| Crystal | Space group | System | Theory | Remark | Result | expt. |
|---|---|---|---|---|---|---|
| RhTi2Se6 | C2/m, monoclinic | - | r²SCAN+rVV10 | metallic, and in good metals electrons carry most of the heat | B/G 1.99; longitudinal sound velocity v_L 3.31 km s⁻¹; speed of sound (transverse waves) 1.81 km s⁻¹; average sound speed v_avg 2.02 km s⁻¹; θ_D 216 K; minimum lattice contribution to the thermal conductivity 0.50 W/(m K) | - |
| Hf7Co2Bi2 | Imm2 | - | r2SCAN | - | number of 5d electrons per hafnium atom in filled states 3.0; E_F-referenced center of mass of the occupied Hf 5d partial DOS -1.98 eV; number of 3d electrons per cobalt atom in filled states 7.9; E_F-referenced center of mass of the occupied Co 3d partial DOS -2.20 eV; number of 6s electrons per bismuth atom in filled states 1.6; E_F-referenced center of mass of the occupied Bi 6s partial DOS -11.78 eV | - |
| Ca2CrSbO6 | P2_1/m, monoclinic | - | r²SCAN+U | - | energy above the convex hull 29 meV per atom; density ρ 5.05 g/cm^3; E_form (SOC) -2.606 eV atom⁻¹ | - |
| PdS2 | C2/m | - | r²SCAN+rVV10 | - | energy above the convex hull 57 meV per atom; atomization energy per atom 3.82 eV atom⁻¹; density ρ 5.02 g/cm^3 | PdS2 (Pbca): density = 4.75 g/cm³ |
| TiW2Co9 | R-3m | - | r2SCAN | - | site magnetic moment (max.) 0.93 μ_B; magnetisation μ_0M 0.40 T; magnitude of the spin polarization at the Fermi level 82 %; energy by which FM order is favored over the best competing order 7 meV per magnetic atom | - |
| (C6H10N2)Cl2 | P-1, triclinic | - | r²SCAN+rVV10 | - | EFG V_zz (N) 2.47 ×10²¹ V/m²; EFG asymmetry (N) 0.05; N quadrupolar coupling constant C_Q (absolute value) 1.22 MHz; highest nuclear quadrupole resonance frequency of nitrogen 0.932 MHz; EFG V_zz (Cl) -2.76 ×10²¹ V/m²; EFG asymmetry (Cl) 0.79 | - |
| Co2NiAg | P4mm, tetragonal | - | AM05 | - | calculated E_gap 0.00 eV | - |
| SnMoS3Te | P3m1, trigonal | - | HSE06+D3(BJ) | - | lowest optical-branch frequency at the BZ center (negative for an imaginary mode) 28.46 cm-1 | - |
| Ba5Hf4S13 | I4/mmm, tetragonal | valence-band holes | r²SCAN+SOC | The undoped crystal's own electrons and holes change the coefficient by 10 μV/K or more up to 10¹⁹ per cm³ at 900 K, and the second set's often at heavier doping and lower temperature too. Those values hang on the gap, and on giving electrons and holes the same relaxation time. r2SCAN usually makes a gap too narrow. HSE06 gives these bands a gap of 1.37 eV | thermopower S with 1e+18 carriers/cm³ at room temperature 658 uV/K; thermopower S with 1e+19 carriers/cm³ at room temperature 461 uV/K; thermopower S with 1e+20 carriers/cm³ at room temperature 270 uV/K; thermopower S with 1e+21 carriers/cm³ at room temperature 88 uV/K | - |
| monoclinic ferric arsenate | - | - | r²SCAN+U and HSE06 | - | ε(0) 9.6 | - |
| PbGe3Se2Te2 | Cm, monoclinic | - | HSE06 | - | V/N 27.4 A^3/atom | - |
| Ba3Ta3.75Nb1.25O15 | P4/mbm, tetragonal | chemically disordered alloy | r2SCAN | - | V/N 13.8 A^3/atom | - |
| trirutile V2WO6 | - | - | r²SCAN+U | - | Neel temperature 143 K; mean-field estimate of the ordering temperature 233 K; Weiss temperature θ_W 46 K; magnon bandwidth W 87 meV; maximum spin wave speed c_max 13 km s⁻¹; spin-wave velocity along the slowest direction 9.8 km s⁻¹ | Néel temperature = 117 K (trirutile) |
| Cd4Te3Se | Pmm2, orthorhombic | N replacing Te (N_{Te}), Wyckoff site 2g, x = 0, y = 0.26, z = 0.76 | HSE06 | - | (0/-1) defect level above the top of the valence band 0.04 eV; (0/-1) defect level below the bottom of the conduction band 1.35 eV | - |
| BaPd5Bi3 | Cmcm, orthorhombic | - | r2SCAN | - | D(E_F) with spin-orbit interaction 0.43 per eV per atom | - |
| CoTi3Se6 | R-3, rhombohedral | - | r2SCAN | - | magnetization M 0.00 μB per atom | - |
| AgZnBSe3 | I-42d, tetragonal | - | r²SCAN+rVV10 | - | V/N 20.1 A^3/atom | - |
| SbP2 | C2/m, monoclinic | - | r²SCAN+rVV10 | - | volume-normalized absorption cross section of a small nanosphere in water (400–700 nm) 12 μm²/μm³; volume-normalized absorption cross section of a small nanosphere in water (700–1350 nm) 6.4 μm²/μm³ | - |
| Fe2Pd8Au | C2/m | - | r2SCAN | - | magnetisation μ_0M 0.65 T; electron spin polarisation at ε_F -64 % | - |
| HfNbGaC | P-3m1, trigonal | - | r2SCAN | - | Hf 5d PDOS at E_F (states/eV/Hf atom) 0.36; Nb 4d PDOS at E_F (states/eV/Nb atom) 0.52; Ga 4s PDOS at E_F (states/eV/Ga atom) 0.012; Ga 4p PDOS at E_F (states/eV/Ga atom) 0.15; C 2p PDOS at E_F (states/eV/C atom) 0.038 | - |
| rhombohedral CsGeBr3 | R3m | - | r²SCAN and r²SCAN+rVV10 | - | ε(0) 13.8 | - |
| TiNi2Si2 | I4/mmm | - | HSE06 | - | bulk modulus B 183 GPa | - |
| BaLa2ZnO5 | I4/mcm, tetragonal | Al replacing Zn (Al_{Zn}), at the allowed chemical potentials that minimize its formation energy | r²SCAN with HSE06 band edges | further charges may be stable | ΔH_f (E_F = E_VBM + E_g/2) -0.23 eV | - |
| La3SbS6 | Cmc2_1, orthorhombic | Te replacing Sb (Te_{Sb}), at the allowed chemical potentials that minimize its formation energy | r²SCAN+rVV10 with HSE06 band edges | - | ΔE_f(q = 0) with the Fermi energy at the VBM 0.86 eV; ΔE_f(q = -1) with the Fermi energy at the VBM 1.55 eV | - |
| GaGeSe | R-3m | - | GW (G0W0@r²SCAN) | - | calculated E_gap 1.16 eV | - |
| palladium(II) selenide | R3m, rhombohedral | (11-20) face, slab thickness = 10.6 Å | r2SCAN | - | work function φ 5.33 eV | - |
| Ni3PdGa3Al | R3, rhombohedral | - | r2SCAN | - | shear modulus 68.5 GPa; E 180 GPa; Poisson ratio (ν) 0.32; density ρ 8.39 g/cm^3; inverse volume compressibility 163 GPa; A^U 0.08 | - |
| Nowotny–Juza lithium zinc nitride | - | +1% strain applied along the [111] axis | PBEsol | - | calculated direct band gap 0.646 eV | unstrained LiZnN (F-43m): band gap = 1.91 eV (at an unstated temperature) |
| MnRhPdIn | I-4m2, tetragonal | - | r2SCAN | - | average QTAIM atomic volume of Mn 11.4 Å^3; average QTAIM atomic volume of Rh 18.4 Å^3; average QTAIM atomic volume of Pd 17.7 Å^3; average QTAIM atomic volume of In 15.1 Å^3 | - |
| Na2BaSrB2O6 | C2/m, monoclinic | C2/m-ordered, unlike-pair fraction 60% | r2SCAN | - | electron effective mass 0.55 m0 | - |
| InAl2N3 | Cmc2_1, orthorhombic | - | r2SCAN | - | lowest optical-branch frequency at the BZ center (negative for an imaginary mode) 132.5 cm-1; κ_l,avg (300 K) 62.25 W/(m K); directionally averaged lattice thermal conductivity at room temperature without isotope scattering 62.46 W/(m K) | - |
| strontium tetrachloroaluminate | P2/c, monoclinic | - | r²SCAN+rVV10 | - | shear modulus 6.2 GPa; E 16.3 GPa; Poisson ratio (ν) 0.32; density ρ 2.36 g/cm^3; inverse volume compressibility 13.1 GPa; A^U 2.8 | - |